Calculated properties

At the PW91 level, LiSbTe$_{2}$ (space group R-3m) shows a calculated band gap of 0.73 eV. At the a calculation of effective masses (r²SCAN on HSE06+D3's structure, without spin-orbit coupling) level, Br$_{2}$Cd$_{2}$S (space group R-3m) shows a hole mass in the lightest direction of 1.10 mₑ, a hole mass in the heaviest direction of 12.77 mₑ, a holes' distance to the next band at their edge of 0.00 eV, an electrons' least distance to the next band, among the states near their edge of 2.64 eV and a holes' least distance to the next band, among the states near their edge of 0.00 eV. At the r²SCAN+rVV10 level, Br$_{2}$InK (space group Pnma) shows a calculated least direct gap of 3.20 eV. As measured, CaMgO6Si2 (C2/c) has a density of 3.3 g/cm³ (diopside, approximate value). According to PBE, clinopyroxene CaMgO$_{6}$Si$_{2}$ has a density of 3.15 g/cm³, an energy above competing phases of -6 meV/atom and a cohesive energy of 6.04 eV/atom. At the PBE level, AlAs$_{2}$B$_{3}$N$_{6}$ (space group P3m1) (at p = 2 GPa) shows a calculated band gap of 0.00 eV. Measurements on GaN (P63mc) find a highest zone-centre phonon of 692 cm⁻¹ (300 K, inelastic x-ray scattering). At the PET-OMAD-S (machine-learned potential) level, wurtzite GaN (space group P6$_{3}$mc) (remark: without LO-TO splitting) shows a highest zone-center phonon frequency of 674 cm⁻¹. At the HSE06 level, Br$_{6}$Cs$_{2}$Pb (space group P2$_{1}$/c) shows a calculated band gap of 2.27 eV. At the r2SCAN level, AlBaSi (space group P-6m2) shows a net magnetic moment of 0.00 μB per atom. At the r2SCAN level, EuTiO3Br (space group C2/m) shows a density of 5.57 g/cm³, an energy above competing phases of 1 meV/atom and a cohesive energy of 5.80 eV/atom. At the r²SCANh level, HfO$_{6}$Ti$_{2}$ (space group P312) shows a net magnetic moment of 0.00 μB per atom. According to r2SCAN, Gd2ZnSb4 (space group P-4m2) has a density of 7.70 g/cm³, an energy above competing phases of 28 meV/atom, a cohesive energy of 3.60 eV/atom and a states at Fermi level of 0.31 per eV per atom. According to Boltzmann equation in r²SCAN, Ga$_{2}$PbS$_{4}$ (space group Cccm) (temperature: 300) has a mean lattice thermal conductivity at 300 K by the Boltzmann equation in r2SCAN of 1.01 W/(m K).